First-principles data

| Formula | Space group | System | Method | Remark | Result | experiment |
|---|---|---|---|---|---|---|
| Ag2MgTiSe4 | I-4 | holes | r2SCAN + spin-orbit coupling | The undoped crystal's own electrons and holes change the coefficient by 10 μV/K or more up to 10¹⁸ per cm³ at 900 K, and the second set's often at heavier doping and lower temperature too. Those values hang on the gap, and on giving electrons and holes the same relaxation time. r2SCAN usually makes a gap too narrow. HSE06 gives these bands a gap of 2.02 eV | maximum S²σ/τ at room temperature 15 ×10¹⁰ W/(m K² s); maximum S²σ/τ at 600 K 29 ×10¹⁰ W/(m K² s); maximum S²σ/τ at 900 K 36 ×10¹⁰ W/(m K² s) | - |
| Ti₃Co₂Ni | No. 164 | - | r2SCAN | - | main component V_zz of the EFG tensor at Ni 0.06 ×10²¹ V/m²; η of the EFG at Ni 0.00; size of the Ni NMR quadrupolar coupling C_Q 0.239 MHz; highest Ni NQR frequency 0.119 MHz | - |
| TlHfPS₅ | No. 2 | - | r2SCAN+rVV10 | - | average Tl Bader charge 0.69 e; average Hf Bader charge 2.21 e; average P Bader charge 1.64 e; average S Bader charge -0.91 e | - |
| Ca₂HfO₄ | No. 61 | - | r2SCAN | - | D_calc 5.57 g/cm3; decomposition energy ΔE_d (compound minus competing phases) 37 meV/atom; cohesive energy (E_coh) 6.62 eV per atom | - |
| Zr7WB16 | P6/mmm | dilute W solute | LDA | - | dissolution energy of the dopant -0.63 eV; dopant solution energy at the solubility limit 0.54 eV; volume change per dopant atom -5.5 Å3 | - |
| CoRh₂IrO₈ | No. 10 | - | r2SCAN+U | - | net magnetization 0.047 T; spin polarization ratio at the Fermi level -25 % | - |
| BaSbS₂F | No. 2 | - | HSE06 | - | theoretical E_g^dir 2.58 eV; theoretical band gap with SOC 2.45 eV; theoretical SOC-corrected minimum direct gap 2.55 eV | - |
| EuAgBi | No. 194 | - | r2SCAN+rVV10 | - | ħω_p 1.62 eV; RMS Fermi velocity 4.27 ×10⁵ m/s; interconnect figure of merit ρλ 87.6 ×10⁻¹⁶ Ω m²; minimum plasma energy ħω_p 1.15 eV; largest principal plasma frequency 1.81 eV; ρλ product along the best axis 75.9 ×10⁻¹⁶ Ω m² | - |
| Ba₃PtO₆ | No. 12 | - | r2SCAN | elastically unstable | C11 154 GPa; C12 61.1 GPa; C13 81.8 GPa; C22 130 GPa; C23 83.2 GPa; C33 120 GPa | - |
| SrSi₂ | No. 62 | - | vdW-DF3-opt1 | doubtful: it includes the strain energy of another functional's geometry | formation energy from the elements -0.4 eV per atom | SrSi2 (I41/amd): formation enthalpy = -120.9 kJ/mol, or -0.4177 eV/atom (298 K, Knudsen effusion mass spectrometry and weight loss) |
| Ag7Au5 | C2/m | - | r2SCAN | - | ħω_p 7.55 eV; RMS Fermi velocity 12.2 ×10⁵ m/s; interconnect figure of merit ρλ 10.8 ×10⁻¹⁶ Ω m²; minimum plasma energy ħω_p 7.21 eV; largest principal plasma frequency 7.83 eV; ρλ product along the best axis 10.1 ×10⁻¹⁶ Ω m² | - |
| In2GeSe | I-42d | interstitial H | HSE06 | - | (0/1+) CTL above the VBM 0.49 eV; (0/1+) CTL below the CBM 0.00 eV | - |
| GdNi₂ | No. 227 | Ca dopant on a Gd site (Ca_Gd), dopant: Ca, 25% | PBEsol | - | average DOS within approximately ±0.4 eV of the Fermi level 0.760 states/eV per atom; spin polarization around the Fermi energy 0.36 %; cell spin magnetic moment 21.08 Bohr magnetons; largest local spin magnetic moment μ_spin 6.988 Bohr magnetons | - |
| Mg₂Cd₂TeSe₃ | No. 5 | - | r2SCAN+rVV10 | - | average Mg Bader charge 1.64 e; average Cd Bader charge 0.76 e; average Te Bader charge -1.08 e; average Se Bader charge -1.24 e | - |
| Na₄O(CO₃) | No. 1 | - | HSE06 | - | theoretical E_g^dir 3.27 eV; theoretical band gap with SOC 3.27 eV | - |
| ScGa7N8 | Cm | Eu on Sc's site | HSE06 | - | (0/1+) CTL above the VBM 0.01 eV; (0/1+) CTL below the CBM 3.38 eV | - |